DFT results

ScZr3Pd4 (I4/mmm) was studied in DFT (r2SCAN), where its incompressibility equals 137 GPa.
Within MACE-MPA-0 (machine-learned potential), MnFe2Co (R-3m) is found to have an incompressibility of 136 GPa.
Within DFT (r2SCAN), CsHf2Zr3N6 (P-3m1) is found to have an incompressibility of 176 GPa.
Within DFT (r2SCAN), tetragonal Ba2CoSi2O7 is found to have an incompressibility of 93 GPa.
ZrPd5P (P4/mmm) was studied in DFT (r2SCAN), where its incompressibility equals 180 GPa.
Within DFT (r2SCAN), Ba2Ag3Hg2 (Cmcm) is found to have an incompressibility of 38 GPa.
La2SnTe (P4/mmm) was studied in DFT (r2SCAN), where its incompressibility equals 53 GPa.
TiTa2Pt (Ama2) was studied in PET-OMAD-S (machine-learned potential), where its incompressibility equals 200 GPa.
Within DFT (r2SCAN), Y3ScAl8 (P3m1) is found to have an incompressibility of 87 GPa.
Within HSEsol, Cs2NiF4 (I4/mmm) is found to have an incompressibility of 37 GPa.
HfNb2Al4 (I4/mmm) was studied in DFT (r2SCAN), where its incompressibility equals 139 GPa.
Hf2Se3Te (Cm) was studied in rVV10, where its incompressibility equals 32 GPa.
Ba3AlSb3 (Cmce) was studied in r2SCAN+rVV10, where its incompressibility equals 34 GPa.
Ba3Bi2O6 (P-1) was studied in DFT (r2SCAN), where its incompressibility equals 38 GPa.
Within DFT (r2SCAN), Sc3Mn2RhSi3 (Amm2) is found to have an incompressibility of 112 GPa.
Within DFT (LDA), Cd2HgZnS4 (P-4m2) is found to have an incompressibility of 72 GPa.
Within DFT (r2SCAN), Sc2ZnGa2 (C2/m) is found to have an incompressibility of 89 GPa.
MgPtCuAu (Pmmm) was studied in DFT (r2SCAN), where its incompressibility equals 152 GPa.
Within DFT (r2SCAN), Heusler Co2ZrSn (Fm-3m) is found to have an incompressibility of 162 GPa.
TiWC2 (P4/mmm) was studied in DFT-PBEsol, where its incompressibility equals 340 GPa.
YB6 (Pm-3m) was studied in BLYP, where its incompressibility equals 165 GPa. Experimentally, it has a bulk modulus of 165.9 GPa (cubic CaB6-type, 300 K, synchrotron X-ray diffraction in diamond anvil cell).
Within DFT-PBEsol, Sc2In2Al3N7 (R3m) is found to have an incompressibility of 218 GPa.
Ni8ZnSi2 (Immm) was studied in DFT (r2SCAN), where its incompressibility equals 204 GPa.
Within DFT (r2SCAN), K-phase YSiO2N (C2/c) is found to have an incompressibility of 126 GPa.